## alpha-uranyl oxide [P3̄m1, trigonal]
DD-r²SCANH with spin-orbit coupling results
E_g^dir − E_g (DD-r2SCANH): 0.31 eV

## ScRhO₃ [R3c, rhombohedral], start: r²SCAN
G₀W₀@r²SCAN results
minimum direct G0W0 band gap (r2SCAN starting point): 2.50 eV
smallest vertical gap minus band gap by single-shot GW on r2SCAN orbitals: 0.06 eV

## CaLaN2H [R3m]
r²SCAN+rVV10 results
frequency of the lowest-lying optic mode at the zone centre: 121 cm-1
highest Γ-point phonon frequency including LO–TO splitting: 3241 cm-1
mean polar phonon frequency: 190 cm-1

## CaMg₇B₂ [P3m1, trigonal]
r²SCAN results
hyperbolic window width ΔE: 0.00 eV
chroma in the L*a*b* color space: 2
L*: 94
a* (+ red, − green): 0.00
b* (yellowness/blueness): 2
lowest plasma energy ħω_p over all polarisations: 3.17 eV

## Ca₃AsSb [Pmm2, orthorhombic], (001) biaxial strain, ε = -1%
LAK results
remark: doubtful
m_h* (harmonic average over directions): 1.498 mₑ

## Pb₂CoNbO₆ [I4mm, tetragonal]
r²SCAN+U results
computed band-gap energy: 1.64 eV

## c-boron nitride, (001) biaxial strain, ε = -3%
GGA-PBEsol results
min. optical phonon freq. at Γ (imag. as negative): 1093 cm-1

## carbon [Fd3̄m, cubic]
RPBE results
remark: without LO-TO splitting
ω_max(Γ): 1279 cm-1
experimental value: highest zone-centre phonon = 1332 cm⁻¹ (diamond, single crystal, T2g, Raman)

## zinc(II) selenide, +2% (111) biaxial strain, out-of-plane dimension fixed
Stillinger-Weber (force field) results
remark: without LO-TO splitting
ω_max(Γ): 326 cm-1
experimental value: unstrained ZnSe (zinc blende, F-43m): highest zone-centre phonon = 205 cm⁻¹ (powder, 300 K, Raman scattering)

## potassium metaborate [R3̄c, rhombohedral]
r²SCAN, of the electrons alone, at long wavelengths results
n: 1.524
Δn: 0.103
experimental value: refractive index = 1.526 (at 589 nm, middle principal value)

## AlIr [R3̄m, rhombohedral], using the AlCu cell parameters
SCAN results
computed band-gap energy: 0.00 eV

## LiHS·H₂O [Cmc2₁, orthorhombic]
HSE results
computed smallest direct band-gap energy E_g,dir: 5.19 eV

## Tl2PbZrS4 [C2/c]
r²SCAN+rVV10 results
density: 6.83 g/cm3
energy above the convex hull of competing phases: -10 meV per atom
E_coh: 4.32 eV/atom

## ScRh2Al [Fm-3m]
r²SCAN results
cell volume per atom: 14.8 Å³ per atom

## LuAu₂ [I4/mmm, tetragonal]
r²SCAN results
Allen-Dynes logarithmic average frequency ω_ln calculated with the r2SCAN functional: 9.4 meV
electron–phonon coupling constant times mean square phonon energy in r2SCAN: 22 meV²

## Ho₂CuSb₄ [P4₂/nmc, tetragonal]
the free ion's multiplets results
free-ion μ_eff of the f ion at 300 K: 10.5 Bohr magnetons